At the DFT-r2SCAN level, Nb2RaO6 (P2_1/c) shows a phonon entropy Sph(50 K) of 20.7 J/(mol K), a phonon entropy Sph(100 K) of 58.5 J/(mol K), a phonon entropy Sph(200 K) of 135.0 J/(mol K), a phonon entropy Sph(298 K) of 198.0 J/(mol K), a phonon entropy Sph(600 K) of 333.0 J/(mol K) and a phonon entropy Sph(1000 K) of 442.8 J/(mol K).

At the PBEsol+DMFT level, atokite (SnPd3) (under biaxial strain of -3% in the (111) plane) shows a Sommerfeld coefficient of 1.468 mJ/(mol K²).

At the DFT-r2SCAN level, Nb2ZrN (P4/nmm) shows an E_above_hull of 50 meV/atom, an energy of cohesion of 6.76 eV/atom, a Fermi-level density of states of 0.52 per eV per atom, a γ_band of 4.92 mJ/(mol K²) and a density of 7.86 g/cc.

At the DFT-r2SCAN level, PtNbSi (Pnma) shows an E_above_hull of 0.0 meV/atom, an energy of cohesion of 6.46 eV/atom, a Fermi-level density of states of 0.49 per eV per atom, a γ_band of 3.48 mJ/(mol K²), a density of 11.52 g/cc and a formation energy per atom including spin-orbit coupling of -0.852 eV/atom.

At the PBEsol+DMFT level, Ca2FeRu3Si2P2 (C2) shows a Sommerfeld coefficient of 16.50 mJ/(mol K²).

At the PBEsol+DMFT level, Ti2O (Pnnm) shows a Sommerfeld coefficient of 3.528 mJ/(mol K²).

Measurements on FeS (P4/nmm) find a Sommerfeld coefficient of 5.1 mJ/(mol K²) (at a low temperature, from the heat capacity, on a single crystal). According to PBEsol+DMFT, FeS (P6_3/mmc) has a Sommerfeld coefficient of 7.964 mJ/(mol K²).

At the DFT-r2SCAN level, Pd9Hf2Ca (P4/mmm) shows an E_above_hull of 1 meV/atom, an energy of cohesion of 5.10 eV/atom, a Fermi-level density of states of 0.25 per eV per atom, a γ_band of 7.0 mJ/(mol K²), a density of 11.57 g/cc and a formation energy per atom including spin-orbit coupling of -0.786 eV/atom.

At the r2SCAN+rVV10 level, Cu(BF4)2 (C2/m) shows a CV at 50 K of 52 J/(mol K), a CV at 100 K of 95 J/(mol K), a CV at 200 K of 152 J/(mol K), a CV at 298 K of 189 J/(mol K), a CV at 600 K of 241 J/(mol K) and a CV at 1000 K of 261 J/(mol K).

According to DFT-r2SCAN, Zn2MgAs2 (P-3m1) has a phonon entropy Sph(50 K) of 21.5 J/(mol K), a phonon entropy Sph(100 K) of 66.5 J/(mol K), a phonon entropy Sph(200 K) of 136.5 J/(mol K), a phonon entropy Sph(298 K) of 183.0 J/(mol K), a phonon entropy Sph(600 K) of 268.0 J/(mol K) and a phonon entropy Sph(1000 K) of 331.5 J/(mol K).

According to r2SCAN+rVV10, AlY6Se3 (P2_1/m) has an E_above_hull of 84 meV/atom, an energy of cohesion of 5.05 eV/atom, a Fermi-level density of states of 0.53 per eV per atom, a γ_band of 12.4 mJ/(mol K²) and a density of 5.01 g/cc.

According to r2SCAN+rVV10, a-Zr0.58Pb0.37Ba0.05O1.58 (remark: a learned potential made the glass) has a vibrational entropy at room temperature of 2.98 k_B per atom and a zero-point energy per atom of 57.2 meV/atom.

At the r2SCAN+rVV10 level, a-Hf0.66Si0.34Ox (remark: a learned potential made the glass) shows a vibrational entropy at room temperature of 2.21 k_B per atom and a zero-point energy per atom of 79.9 meV/atom.

According to PBEsol+DMFT at 600 K with a fixed double counting, Nb4FeP (I422) (double counting: fixed, bands: pbesol, kelvin: 600) has a magnetic-ion PDOS normalized to the total DOS at the poorer DMFT gap edge (0 when the gap is absent or determined by a wide band) of 0.00 % and an electronic heat capacity coefficient by DMFT of 18.48 mJ/(mol K²).

At the r2SCAN+rVV10 level, HgCe3K3Se8 (C2/m) shows an E_above_hull of 85 meV/atom, an energy of cohesion of 4.13 eV/atom, a Fermi-level density of states of 0.74 per eV per atom, a γ_band of 26.2 mJ/(mol K²), a density of 4.85 g/cc and a formation energy per atom including spin-orbit coupling of -1.584 eV/atom.

At the DFT-r2SCAN level, ordered Zr2Ge0.5Si0.5 (P4/mcc) shows an E_above_hull of 1 meV/atom, an energy of cohesion of 6.03 eV/atom, a Fermi-level density of states of 0.46 per eV per atom, a γ_band of 3.21 mJ/(mol K²) and a density of 6.54 g/cc.

At the PBEsol+DMFT level, Au3Co (Pm-3m) (keeping the CoPt3 lattice) shows a Sommerfeld coefficient of 29.152 mJ/(mol K²).

According to PBEsol+DMFT, Pt3Mo (Pmmn) has a Sommerfeld coefficient of 8.564 mJ/(mol K²).

At the DFT-r2SCAN level, Sn3Ti13 (Pm) shows an E_above_hull of 28 meV/atom, an energy of cohesion of 4.65 eV/atom, a Fermi-level density of states of 0.79 per eV per atom, a γ_band of 29.9 mJ/(mol K²), a density of 5.67 g/cc and a formation energy per atom including spin-orbit coupling of -0.230 eV/atom.

According to DFT-r2SCAN, Ba2Ru2Si2C (C2/m) has an E_above_hull of 58 meV/atom, an energy of cohesion of 5.30 eV/atom, a Fermi-level density of states of 0.32 per eV per atom, a γ_band of 5.32 mJ/(mol K²) and a density of 5.76 g/cc.

According to PBEsol+DMFT, CoCN2 (P6_3/mmc) has a Sommerfeld coefficient of 5.224 mJ/(mol K²).

According to DFT-r2SCAN, InPtTi6 (Pm-3) has an E_above_hull of 31 meV/atom, an energy of cohesion of 4.94 eV/atom, a Fermi-level density of states of 1.05 per eV per atom, a γ_band of 19.76 mJ/(mol K²), a density of 7.35 g/cc and a formation energy per atom including spin-orbit coupling of -0.420 eV/atom.

According to DFT-r2SCAN, Y4ZrN5 (I4/m) has a CV at 50 K of 24 J/(mol K), a CV at 100 K of 83 J/(mol K), a CV at 200 K of 166 J/(mol K), a CV at 298 K of 204 J/(mol K), a CV at 600 K of 236 J/(mol K) and a CV at 1000 K of 245 J/(mol K).

At the r2SCAN, quasi-harmonic to first order, at constant pressure, with the electrons' part, if any level, TmLa3 (Pm-3m) shows a Cp(300 K) from r2SCAN of 103.2 J/(mol K).